Computed values

| compound | symmetry | system | observed | functional | result |
|---|---|---|---|---|---|
| Y2PdGa10 | I4/mmm | - | - | DFT-r2SCAN | ΔE$_{hull}$ 35 meV/atom; cohesive energy 3.58 eV per atom; D(E$_F$) 0.22 per eV per atom; unrenormalized Sommerfeld coefficient γ$_0$ 6.6 mJ/(mol K²); density 6.68 g cm⁻³ |
| ZrCo$_2$P$_2$ | P-3m1 | uniaxial [11-20] strain of +1% | - | PBEsol+DMFT | Sommerfeld constant 14.330 mJ/(mol K²) |
| Nb3Te2 | I4/mmm | - | - | r²SCAN+rVV10 | ΔE$_{hull}$ 0.0 meV/atom; cohesive energy 5.48 eV per atom; D(E$_F$) 0.51 per eV per atom; unrenormalized Sommerfeld coefficient γ$_0$ 6.00 mJ/(mol K²); density 7.86 g cm⁻³; formation energy per atom including spin-orbit coupling -0.415 eV per atom |
| Lu2Si2O7 | P43212 | - | - | DFT-r2SCAN | 50 K vibrational entropy 11 J/(mol K); 100 K vibrational entropy 45 J/(mol K); 200 K vibrational entropy 120 J/(mol K); 298 K vibrational entropy 187 J/(mol K); 600 K vibrational entropy 339 J/(mol K); 1000 K vibrational entropy 468 J/(mol K) |
| MgAu$_2$Al | P4/mmm | - | - | DFT-r2SCAN | ΔE$_{hull}$ 57 meV/atom; cohesive energy 3.51 eV per atom; D(E$_F$) 0.25 per eV per atom; unrenormalized Sommerfeld coefficient γ$_0$ 2.36 mJ/(mol K²); density 11.12 g cm⁻³; formation energy per atom including spin-orbit coupling -0.492 eV per atom |
| Dy$_2$Co$_3$Ge$_5$ | C2/c | - | - | DFT-r2SCAN | ΔE$_{hull}$ 0.0 meV/atom; D(E$_F$) 0.44 per eV per atom; unrenormalized Sommerfeld coefficient γ$_0$ 10.5 mJ/(mol K²); density 8.98 g cm⁻³; total moment (4f moments not included) 1.01 μB per formula unit |
| YRhGe$_3$ | P2/m | - | - | DFT-r2SCAN | ΔE$_{hull}$ 59 meV/atom; cohesive energy 4.90 eV per atom; D(E$_F$) 0.43 per eV per atom; unrenormalized Sommerfeld coefficient γ$_0$ 5.00 mJ/(mol K²); density 7.05 g cm⁻³ |
| KAuPaTe$_4$ | P2$_1$/m | - | - | r²SCAN+rVV10 | ΔE$_{hull}$ 39 meV/atom; cohesive energy 3.87 eV per atom; D(E$_F$) 0.22 per eV per atom; unrenormalized Sommerfeld coefficient γ$_0$ 3.57 mJ/(mol K²); density 7.44 g cm⁻³; formation energy per atom including spin-orbit coupling -0.796 eV per atom |
| Ca$_8$AsP$_5$ | I-4 | - | - | DFT-r2SCAN | ΔE$_{hull}$ 71 meV/atom; cohesive energy 3.88 eV per atom; D(E$_F$) 0.77 per eV per atom; unrenormalized Sommerfeld coefficient γ$_0$ 25.5 mJ/(mol K²); density 2.73 g cm⁻³ |
| Heusler TiCo2Al | Fm-3m | +1.2% biaxial strain in the (001) plane | - | PBEsol+DMFT | Sommerfeld constant 18.532 mJ/(mol K²) |
| La$_2$ScZrN$_4$ | P2/m | - | - | r²SCAN, harmonic | ratio of the frequencies just above and just below the lowest phonon gap in r2SCAN (1 for a gapless spectrum) 1; vibrational zero-point energy at the r²SCAN level 52.0 meV/atom; vibrational contribution to the entropy at 298 K using the r²SCAN functional 185.6 J/(mol K) |
| Ru2IrO6 | P-3m1 | - | - | PBEsol+DMFT | Sommerfeld constant 9.837 mJ/(mol K²) |
| YMnC$_2$ | P6$_3$/mmc | - | - | PBEsol+DMFT | Sommerfeld constant 42.28 mJ/(mol K²) |
| CaAg$_3$Al$_5$ | Cmcm | - | - | DFT-r2SCAN | ΔE$_{hull}$ 78 meV/atom; cohesive energy 3.32 eV per atom; D(E$_F$) 0.25 per eV per atom; unrenormalized Sommerfeld coefficient γ$_0$ 5.40 mJ/(mol K²); density 4.70 g cm⁻³ |
| Cs$_2$AgU$_3$Se$_8$ | Cm | - | - | r²SCAN+rVV10 | ΔE$_{hull}$ 76 meV/atom; cohesive energy 4.51 eV per atom; D(E$_F$) 0.13 per eV per atom; unrenormalized Sommerfeld coefficient γ$_0$ 4.5 mJ/(mol K²); density 5.72 g cm⁻³; formation energy per atom including spin-orbit coupling -1.352 eV per atom |
| Lu2TlC | P63/mmc | - | - | DFT-r2SCAN | ΔE$_{hull}$ 0.0 meV/atom; cohesive energy 5.15 eV per atom; D(E$_F$) 0.38 per eV per atom; unrenormalized Sommerfeld coefficient γ$_0$ 3.60 mJ/(mol K²); density 11.2 g cm⁻³; formation energy per atom including spin-orbit coupling -0.594 eV per atom |
| BaAu4Sn6 | P-6m2 | - | - | DFT-r2SCAN | ΔE$_{hull}$ 112 meV/atom; cohesive energy 3.44 eV per atom; D(E$_F$) 0.36 per eV per atom; unrenormalized Sommerfeld coefficient γ$_0$ 9.5 mJ/(mol K²); density 9.92 g cm⁻³; formation energy per atom including spin-orbit coupling -0.235 eV per atom |
| HfAuAl | F-43m | - | - | DFT-PBEsol | softest optical mode frequency at q = 0 (negative if unstable) 163.2 cm^-1; mean linear expansion coefficient α at room temperature 7.264 ×10⁻⁶ K⁻¹; Grüneisen parameter at room temperature 1.530; heat capacity C$_p$ at room temperature 70.71 J/(mol K); S_298.15 100.50 J/(mol K); Δn (n$_e$ − n$_o$) 0.000 |
| LaCoAsN | P4/nmm | - | - | DFT-r2SCAN | ΔE$_{hull}$ 0.0 meV/atom; cohesive energy 5.03 eV per atom; D(E$_F$) 0.38 per eV per atom; unrenormalized Sommerfeld coefficient γ$_0$ 3.64 mJ/(mol K²); density 7.55 g cm⁻³ |
| Cu$_3$NiSe$_4$ | P-43m | - | - | PBEsol+DMFT | Sommerfeld constant 13.320 mJ/(mol K²) |
| HfNb$_2$Al$_2$ | P4/mbm | - | - | DFT-r2SCAN | ΔE$_{hull}$ 50 meV/atom; cohesive energy 5.66 eV per atom; D(E$_F$) 0.56 per eV per atom; unrenormalized Sommerfeld coefficient γ$_0$ 6.60 mJ/(mol K²); density 7.79 g cm⁻³; formation energy per atom including spin-orbit coupling -0.381 eV per atom |
| YPdPt2Ge2 | P-3m1 | - | - | DFT-r2SCAN | ΔE$_{hull}$ 29 meV/atom; cohesive energy 5.42 eV per atom; D(E$_F$) 0.37 per eV per atom; unrenormalized Sommerfeld coefficient γ$_0$ 5.16 mJ/(mol K²); density 11.44 g cm⁻³; formation energy per atom including spin-orbit coupling -0.846 eV per atom |
| Ba2ZnSe2F2 | P-4m2 | - | - | DFT-r2SCAN | 50 K vibrational entropy 32.2 J/(mol K); 100 K vibrational entropy 95.2 J/(mol K); 200 K vibrational entropy 192.5 J/(mol K); 298 K vibrational entropy 256.9 J/(mol K); 600 K vibrational entropy 375.9 J/(mol K); 1000 K vibrational entropy 464.1 J/(mol K) |
| SrUN$_2$ | R-3m | - | - | DFT-r2SCAN | ΔE$_{hull}$ 14 meV/atom; cohesive energy 5.61 eV per atom; D(E$_F$) 0.54 per eV per atom; unrenormalized Sommerfeld coefficient γ$_0$ 5.12 mJ/(mol K²); density 8.84 g cm⁻³; formation energy per atom including spin-orbit coupling -1.434 eV per atom |
| LaAg$_2$Si$_2$ | I4/mmm | - | - | DFT-r2SCAN | constant-volume heat capacity (Cv, 50 K) 42.5 J/(mol K); constant-volume heat capacity (Cv, 100 K) 80.0 J/(mol K); constant-volume heat capacity (Cv, 200 K) 108.0 J/(mol K); constant-volume heat capacity (Cv, 298 K) 116.5 J/(mol K); constant-volume heat capacity (Cv, 600 K) 122.5 J/(mol K); constant-volume heat capacity (Cv, 1000 K) 124.0 J/(mol K) |
| Ag$_5$Ga$_2$ | C2/c | - | - | DFT-r2SCAN | ΔE$_{hull}$ 24 meV/atom; cohesive energy 2.85 eV per atom; D(E$_F$) 0.26 per eV per atom; unrenormalized Sommerfeld coefficient γ$_0$ 4.34 mJ/(mol K²); density 9.52 g cm⁻³ |
| TiCo$_3$Al$_2$(1 1 0) surface | P4/mmm | film thickness 8.2 Å | - | PBEsol+DMFT | Sommerfeld constant 11.484 mJ/(mol K²) |
| Zr$_4$TiZn | P4/mmm | - | - | DFT-r2SCAN | ΔE$_{hull}$ 44 meV/atom; cohesive energy 4.88 eV per atom; D(E$_F$) 1.01 per eV per atom; unrenormalized Sommerfeld coefficient γ$_0$ 14.34 mJ/(mol K²); density 6.32 g cm⁻³ |
| La5Sb2As2 | Cmce | - | - | r²SCAN+rVV10 | ΔE$_{hull}$ 88 meV/atom; cohesive energy 5.08 eV per atom; D(E$_F$) 0.89 per eV per atom; unrenormalized Sommerfeld coefficient γ$_0$ 18.99 mJ/(mol K²); density 6.55 g cm⁻³; formation energy per atom including spin-orbit coupling -1.433 eV per atom |
| ytterbium dibromide (YbBr2) | Pbca | - | - | r²SCAN+rVV10 | constant-volume heat capacity (Cv, 50 K) 42.0 J/(mol K); constant-volume heat capacity (Cv, 100 K) 63.0 J/(mol K); constant-volume heat capacity (Cv, 200 K) 71.4 J/(mol K); constant-volume heat capacity (Cv, 298 K) 73.2 J/(mol K); constant-volume heat capacity (Cv, 600 K) 74.4 J/(mol K); constant-volume heat capacity (Cv, 1000 K) 74.7 J/(mol K) |
| CaRh2As2 | I4/mmm | - | - | DFT-r2SCAN | ΔE$_{hull}$ 38 meV/atom; cohesive energy 4.58 eV per atom; D(E$_F$) 0.53 per eV per atom; unrenormalized Sommerfeld coefficient γ$_0$ 6.25 mJ/(mol K²); density 7.29 g cm⁻³ |
| filled skutterudite LaFe$_4$P$_{12}$ | - | - | Sommerfeld coefficient 52 mJ/(mol K²) (at low temperatures, by thermal-relaxation calorimetry, on a polycrystal), density 5.08 g/cm³ (X-ray density, X-ray diffraction) | DFT-r2SCAN | ΔE$_{hull}$ 0.0 meV/atom; cohesive energy 4.28 eV per atom; D(E$_F$) 0.41 per eV per atom; unrenormalized Sommerfeld coefficient γ$_0$ 16.7 mJ/(mol K²); density 5.13 g cm⁻³ |